DFT results

crystal	space group	case	functional	result	experiment
SrSi	Cmcm	-	DFT (PBEsol)	bulk modulus 47 GPa	-
6H-SiC	-	+2.4% (11-20) biaxial strain, out-of-plane dimension fixed	EDIP (force field)	energy relative to the unstrained cell 20.48 meV/atom; mean in-plane stress, positive in tension 12.83 GPa	-
tetragonal CsAgCl3	#139	-	vdW-DF3-opt2	volume 27.0 Å³/atom	volume 28.23 Å³/atom (diffraction)
cubic WMo2Ru	#225	-	DFT (PBE)	lowest optical phonon at the zone centre (negative if imaginary) -35.24 cm⁻¹	-
rhombohedral Li3SrMnN3	#148	-	r2SCAN meta-GGA	density 3.67 g/cm³; energy above competing phases -21 meV/atom; cohesive energy 3.78 eV/atom	-
hexagonal AuGaSSe	#187	in the unit cell of InGaSSe	PBE+D3(BJ)	density of states within about 0.2 eV of the Fermi level 0.366 states/eV per atom	-
monoclinic Na2UTe2O10	#12	-	r2SCAN meta-GGA	density 5.55 g/cm³; energy above competing phases 28 meV/atom; cohesive energy 4.57 eV/atom	-
B2 CoAl	Pm-3m	-2% uniaxial strain along [001]	SevenNet-l3i5 (machine-learned potential)	volume 11.6 Å³/atom	-
tetragonal Y2TlGe2	#127	-	r²SCAN, from the optical spectrum	plasma energy of the free electrons 3.90 eV	-
monoclinic KWO3(OH)·H2O	#4	-	r²SCAN+rVV10	density 4.69 g/cm³; cohesive energy 4.83 eV/atom	-
orthorhombic TiNiGe	#62	neutral Ti antisite on the Ge site (TiGe), supercell size: 24 atoms	vdW-DF2	calculated gap between filled and empty levels 0.000 eV	-
monoclinic Ba2PbO3	#5	-	the Bethe-Salpeter equation (on r²SCAN's bands)	binding energy of the lowest singlet exciton by the Bethe-Salpeter equation 0.411 eV; height of the first bright exciton above the lowest singlet 0.000 meV; total oscillator strength of the first bright exciton 0.99 per nm³; best-polarised oscillator strength of the first bright exciton 3.0 per nm³	-
monoclinic LiDyO2	#14	-	HSE06 hybrid DFT	volume 12.9 Å³/atom	volume 13.18 Å³/atom (diffraction)
anatase (TiO2)	-	-	GFN1-xTB (tight binding)	volume 10.2 Å³/atom	volume 11.36 Å³/atom (diffraction)
tetragonal Cs2CuInCl6	#139	-	r²SCAN+rVV10	density 4.16 g/cm³; energy above competing phases 23 meV/atom; cohesive energy 3.33 eV/atom	-
tetragonal Pb2MoWO8	#82	-	DFT (PBEsol)	mean electron effective mass 1.08 m_e	-
hexagonal Ag2O	#164	-	DFT (PBEsol)	density of states within about 0.2 eV of the Fermi level 0.626 states/eV per atom; mean Fermi velocity 3.874 10⁵ m/s; Drude plasma energy (mean over directions) 4.838 eV; Drude plasma energy (in the basal plane) 4.793 eV; Drude plasma energy (along c) 4.925 eV; resistivity times mean free path, ρλ (mean over directions) 10.12 10⁻¹⁶ Ω m²	-
rhombohedral LaNb6S8	#148	-	DFT (PBE)	volume 19.8 Å³/atom	-
La2MgTiO6	P21/c	-	r2SCAN meta-GGA	density 6.06 g/cm³; energy above competing phases -29 meV/atom; cohesive energy 6.70 eV/atom	-
CsCl-type CsBr	-	-	DFT-LDA	shear modulus (Hill average) 12.21 GPa; Young's modulus (Hill average) 30.72 GPa; elastic constant C11 36.71 GPa; elastic constant C12 13.41 GPa; elastic constant C44 12.59 GPa	shear modulus 8.81 GPa (CsCl structure, 300 K, Hill average of single-crystal constants, ultrasonic pulse), Young's modulus 22.39 GPa (CsCl structure, polycrystal, 298 K, Voigt-Reuss-Hill average of single-crystal constants, from single-crystal elastic constants), C11 30.7 GPa, C12 8.27 GPa (CsCl type, single crystal, 286 K), C44 7.5 GPa (CsCl type, single crystal, 298 K)
NbMo	Cmmm	-	the RPA on formation and cohesion (on PBEsol's orbitals)	formation energy by the RPA -0.08 eV per atom	-
trigonal Li2CoO2	#164	-	r2SCAN meta-GGA	density 4.11 g/cm³; energy above competing phases 104 meV/atom; cohesive energy 4.33 eV/atom	-
rhombohedral KScTe2	#166	-	r2SCAN meta-GGA	electronic permittivity 7.11	-
triclinic Li2B2H7(BH4)	#1	-	DFT (PBE)	density 0.55 g/cm³; cohesive energy 3.18 eV/atom	-